Simulation summary

formula, symmetry, case, lab value, method, result
orthorhombic NaBa11Nd6Zn36, Imm2, -, -, r2SCAN, density 5.90 g/cm³; energy above competing phases 22 meV/atom; states at Fermi level 0.71 per eV per atom
monoclinic thallous molybdate (Tl2MoO4), C2/m, -, -, r2SCAN+rVV10, density 7.17 g/cm³; energy above competing phases 10 meV/atom; cohesive energy 4.83 eV/atom
tetragonal Pd6SbTe2, I4mm, -, -, r2SCAN, volume 19 Å³/atom
rock-salt CsF, Fm-3m, -2% biaxial strain in the (001) plane, -, PBEsol, calculated smallest direct gap 5.492 eV
monoclinic SrCuBS3, C2/m, -, -, r2SCAN, energy above competing phases 56 meV/atom
hexagonal sodium metaniobate (NaNbO3), P6_3/m, -, "NaNbO3 (rhombic, Pbcm): formation enthalpy -1325 kJ/mol (298 K)", r2SCAN, formation energy -2.7 eV/atom
tetragonal CaBeAl2Si, I4mm, -, -, r2SCAN, resistivity at 300 K of a square wire 8 nm wide in r2SCAN 40.4 μΩ cm
rhombohedral InSCl, R-3m, -, -, rev-vdW-DF2, calculated least direct gap 2.06 eV
orthorhombic barium diiodide (BaI2), Pmn2_1, -, "BaI2 (PbCl2 type, Pnma): formation enthalpy -144 kcal/mol (298 K)", r2SCAN+rVV10, formation energy -2.0 eV/atom
cubic Ni7O8, Fm-3m, "u: 7.0, double counting: following, kelvin: 1200", -, PBEsol+DMFT at 1200 K with U = 7 eV and no U on the anions, "magnetic ions' share of the states at the poorer edge of the gap by DMFT, taken as 0 if there is no gap or a wide band sets it 0.0 %"
orthorhombic ZrNiB2, Pnma, -, -, r2SCAN, density 6.83 g/cm³; energy above competing phases 74 meV/atom; cohesive energy 6.44 eV/atom; states at Fermi level 0.46 per eV per atom
orthorhombic CeTcB2, Pnma, -, -, r2SCAN, formation energy -0.5 eV/atom
BaAg2GeS4, I222, -, -, r2SCAN+rVV10, magnetic moment 0.0 μB/atom
beta-carborundum, -, +1.5% biaxial strain in the (110) plane, unstrained SiC (F-43m): volume 10.35 Å³/atom (diffraction), RPBE, volume 11 Å³/atom
orthorhombic TlMoF4, Immm, -, -, r2SCAN, density 6.21 g/cm³; cohesive energy 4.30 eV/atom
trigonal Bi3TeBr7, P-3m1, -, -, HSE06+D3, calculated least direct gap 2.98 eV; density 5.87 g/cm³; energy above competing phases 17 meV/atom